Computed values

At the DFT-r2SCAN level, Ni₂Nb₄N [Fd3̄m, #227] shows a rms displacement along one axis at 298 K (Nb) of 0.059 Å, a rms displacement along one axis at 298 K (Ni) of 0.070 Å and a rms displacement along one axis at 298 K (N) of 0.062 Å.

At the r2SCAN+rVV10 and r2SCAN level, Ga₂Te₂Se [Cc, #9] shows an elastic constant (C11) of 49.9 GPa, an elastic constant (C12) of 19.5 GPa, an elastic constant (C13) of 9.0 GPa, an elastic constant (C22) of 61.6 GPa, an elastic constant (C23) of 13.3 GPa and an elastic constant (C33) of 80.7 GPa.

According to DFT-r2SCAN, SnZnBi₂O₆ [P2₁/c, #14] has a mean on site force constant (Bi) of 176 N/m, a mean on site force constant (Zn) of 104 N/m, a mean on site force constant (Sn) of 393 N/m and a mean on site force constant (O) of 144 N/m.

At the DFT-r2SCAN level, rutile RuO₂ shows a lattice constant a of 4.480 Å, a lattice constant c of 3.107 Å, a density of 7.088 g/cm³, a mean distance to the nearest neighbour of 1.935 Å and a mean distance from Ru to its 6 nearest neighbours of 1.967 Å. As measured, it has a = 4.492, c = 3.107 Å (rutile, Guinier X-ray diffraction) and a density of 6970 kg/m³ (tetragonal, 298 K).

According to DFT-r2SCAN, Au₂AgMg [Fm3̄m, #225] has an absorption of a small sphere in water (400 to 700 nm) of 18 μm²/μm³ and an absorption of a small sphere in water (700 to 1350 nm) of 1.7 μm²/μm³.

At the r2SCAN+U level, GaCoSr₂O₅ [Cmc2₁, #36] shows a bulk modulus of 106 GPa.

At the r2SCAN+rVV10 level, a film of LaMg₂(100) on tetragonal BaTiO₃(100) shows a shortest distance across of 2.15 Å and an interface dipole of -0.69 eV.

At the r2SCAN+rVV10 level, PuAgK₂Cl₈ [P2/m, #10] shows a site moments (Ag) of -0.38 μB and a site moments (Pu) of 3.83 μB.

At the DFT-r2SCAN level, YScMg [I4mm] shows an electrons per atom (filled shells, Y 4d) of 2.4, a band centre from the Fermi level (filled shells, Y 4d) of -0.98 eV, an electrons per atom (filled shells, Sc 3d) of 1.9 and a band centre from the Fermi level (filled shells, Sc 3d) of -0.81 eV.

At the DFT-r2SCAN level, ZnP₄O₁₁ [P1̄, #2] shows an elastic constant (C24) of 4.1 GPa, an elastic constant (C25) of 3.3 GPa, an elastic constant (C26) of -2.6 GPa, an elastic constant (C34) of 7.5 GPa, an elastic constant (C35) of 6.7 GPa and an elastic constant (C36) of 0.0 GPa.

According to DFT-r2SCAN, AlYGeO₅ [C2/c, #15] has a field gradient Vzz (Ge) of 3.04 ×10²¹ V/m², a field gradient's asymmetry (Ge) of 0.26, a quadrupole coupling size (Ge) of 14.4 MHz and a highest NQR line (Ge) of 2.39 MHz.

According to GFN1-xTB (tight binding), ordered Si₀.₇₅Ge₀.₂₅ [C2/m, #12] (remark: without LO-TO splitting) has a top optical phonon of 442 cm⁻¹. Measurements on Si0.75Ge0.25 (diamond-type random alloy, Fd-3m) find a highest zone-centre phonon of 502 cm⁻¹ (film, 300 K, Raman scattering).

According to DFT-HSE06, Cs2HgSeBr6 [I4/mmm] has a calculated least direct gap of 1.94 eV, a calculated band gap with spin-orbit coupling of 1.87 eV and a calculated least direct gap with spin-orbit coupling of 1.95 eV.

According to DFT-HSE06, a (111)-oriented surface of VTaO₄ [P2/c, #13] (O termination above O and O, from the bulk band edges) has a surface ionization energy of 6.7 eV.

According to DFT-r2SCAN, BiInScO₂ [I4mm, #107] has a lowest optical phonon at the zone centre (negative if imaginary) of -31.82 cm⁻¹.

According to DFT-r2SCAN, Cd₂Tl₂TeO₆ [C2/m, #12] has an energy above hull of 38 meV/atom, a cohesive energy of 3.45 eV/atom, a density of 7.80 g/cm³ and a formation energy with spin-orbit coupling of -1.084 eV/atom.

At the r2SCAN + SOC level, CB electrons in K₂Mg(H₂P₂O₇)₂·2H₂O [P1̄, #2] shows a Seebeck coefficient at 900 K (doping 1e+18 per cm³) of -554 μV/K, a Seebeck coefficient at 900 K (doping 1e+19 per cm³) of -357 μV/K and a Seebeck coefficient at 900 K (doping 1e+20 per cm³) of -172 μV/K.

At the DFT-r2SCAN level, ScSbB₂O₆ [R3̄, #148] shows a density of 4.26 g/cm³, an energy above competing phases of 87 meV/atom and a cohesive energy of 6.15 eV/atom.

According to DFT-r2SCAN, Nb12RhSn3 [Pmmm] has a states at Fermi level with spin-orbit coupling of 0.85 per eV per atom.

According to DFT-r2SCAN, Sc3IrAl3Si2 [P-62m] has a bulk modulus of 120 GPa.

At the r2SCAN+U level, VGaSc₂O₆ [R3, #146] shows an electrons per atom (filled shells, V 3d) of 3.1, a band centre from the valence band top (filled shells, V 3d) of -2.21 eV, an electrons per atom (filled shells, O 2p) of 5.0 and a band centre from the valence band top (filled shells, O 2p) of -3.90 eV.

At the DFT-r2SCAN level, Rh₄YLa₆ [P1, #1] shows a states at the Fermi level of 0.82 per eV per atom.

According to DFT-r2SCAN, GaZnCuNb [Pmmm, #47] (remark: metallic, and in good metals electrons carry most of the heat) has a bulk over shear modulus of 1.84, a longitudinal sound speed of 5.57 km/s, a transverse sound speed of 3.12 km/s, a mean sound speed of 3.48 km/s, a Debye temperature of 424 K and a minimum lattice thermal conductivity of 1.1 W/(m K).

According to DFT-r2SCAN, MnMgSe₂ [R3̄m, #166] has a quadrupole coupling size (Mn) of 0.317 MHz, a highest NQR line (Mn) of 0.094 MHz, a field gradient Vzz (Se) of -0.23 ×10²¹ V/m² and a field gradient's asymmetry (Se) of 0.63.